Ti4O7 (P-1): calculated and measured properties

Density. Calculations give 4.34 g/cm³ with r2SCAN and 4.3 g/cm³ with HSE06. Measurements give 4.32 g/cm³ (triclinic, X-ray density).

Formation energy. Calculations give -2.977 eV/atom with BEEF-vdW, with its ensemble's spread, -2.907 eV/atom with MACE-MPA-0 (a learned potential that was trained on PBE), at its own relaxed structure and not DFT's, -3.148 eV/atom with HSE06, -2.808 eV/atom with revPBE, -3.146 eV/atom with HSE06+D3, -3.354 eV/atom with LDA, -3.287 eV/atom with LAK, -2.978 eV/atom with PBE, -2.884 eV/atom with revPBE+D3, -3.32 eV/atom with r2SCAN+rVV10, -3.171 eV/atom with rev-vdW-DF2, -3.184 eV/atom with optB86b-vdW, -3.081 eV/atom with PBEsol and -2.967 eV/atom with PET-OMat (a learned potential that was trained on PBE), at its own relaxed structure and not DFT's. Measurements give -3404.5 kJ/mol, or -3.2078 eV/atom (formation enthalpy, single crystal, 298.15 K, 3rd law equilibria) and -3389.6 kJ/mol, or -3.1937 eV/atom (formation enthalpy, 298 K).

Volume. Calculations give 10.74 Å³/atom with PBE, 10.81 Å³/atom with MACE-MPA-0 (a learned potential that was trained on PBE), at its own relaxed structure and not DFT's, 10.44 Å³/atom with vdW-DF-cx, 10.65 Å³/atom with HSE06, 10.08 Å³/atom with LDA, 10.63 Å³/atom with optB88-vdW, 10.87 Å³/atom with BEEF-vdW, 10.58 Å³/atom with PET-OMATPES (a learned potential that was trained on r2SCAN), at its own relaxed structure and not DFT's, 10.47 Å³/atom with r2SCAN+rVV10, 10.55 Å³/atom with r2SCAN, 11.05 Å³/atom with BLYP, 10.65 Å³/atom with PBE0, 10.4 Å³/atom with AM05 and 10.38 Å³/atom with PBEsol. Experiment gives 10.57 Å³/atom (diffraction), 10.59 Å³/atom (diffraction), 10.60 Å³/atom (diffraction) and 10.57 Å³/atom (diffraction).

Cohesive energy. Calculations give 6.92 eV/atom with r2SCAN+rVV10 and 6.78 eV/atom with r2SCAN. Measurements give 6.5843 eV per atom (triclinic, 0 K).